{"formula": "Ta2Co", "sg": "I4/mcm", "xc": "DFT-r2SCAN", "volume [Å³ per atom]": 15.3, "measured": "volume 15.49 Å³/atom (diffraction)"}
{"formula": "Al3NbO6", "sg": "P63/mmc, no. 194", "xc": "DFT-r2SCAN", "volume [Å³ per atom]": 9.9}
{"formula": "InAlO3", "sg": "R3c", "xc": "PET-MAD-S 1.6 (machine-learned potential)", "volume [Å³ per atom]": 10.2}
{"formula": "Sn5CdSe6", "sg": "C2/m, no. 12", "xc": "DFT-r2SCAN", "volume [Å³ per atom]": 26.7}